crystal & symmetry & system & method & magnetization M [μB/atom] & measured \\
\hline
rhombohedral Ba2SrMn2O8 & R-3m, #166 & +1.5% biaxial strain in the (0001) plane, other dimensions held & r2SCAN+rVV10 & 0.31 & - \\
orthorhombic Zr2Nb2CoIrSi4 & C222, #21 & - & BEEF-vdW & 0.13 & - \\
tetragonal Hf5Ge2Si3O20 & I-4, #82 & - & r2SCAN meta-GGA & 0.00 & - \\
orthorhombic Ni5Be4Si2 & Immm, #71 & - & r2SCAN meta-GGA & 0.00 & - \\
rhombohedral Ag6RuCl12 & R-3, #148 & - & r2SCAN+rVV10 & 0.10 & - \\
CrCoNi6 & Amm2 & - & r2SCAN meta-GGA & 0.25 & - \\
orthorhombic La3Ni4Ge4 & Immm, #71 & - & r2SCAN meta-GGA & 0.00 & - \\
UO2Br & Cmcm & sheet, 1 layer & r2SCAN+D3(BJ) & 0.25 & - \\
orthorhombic U3Fe2Ge7 & Cmmm, #65 & - & r2SCAN meta-GGA & 0.38 & net moment 0.275 μB/atom (at 2 K, by magnetisation measurements, on a single crystal) \\
hexagonal VSe2 & P-6m2, #187 & free-standing 2D crystal, 2 layers & DFT-LDA & 0.26 & - \\
rhombohedral NiIn2TiO6 & R3, #146 & - & r2SCAN+U & 0.00 & - \\
monoclinic Na2MnSnO4 & P2/m, #10 & spins alternating (001) planes & DFT (PBEsol) & 0.00 & - \\
Ni2InSbO6 & R3 & - & r2SCAN+U & 0.00 & - \\
hexagonal PtTe & P63mc, #186 & - & r2SCAN+D4 & 0.00 & - \\
orthorhombic Sn2MoS2 & Amm2, #38 & - & vdW-DF-cx & 0.00 & - \\
trigonal YV2O6 & P-31m, #162 & - & DFT-LDA & 0.11 & - \\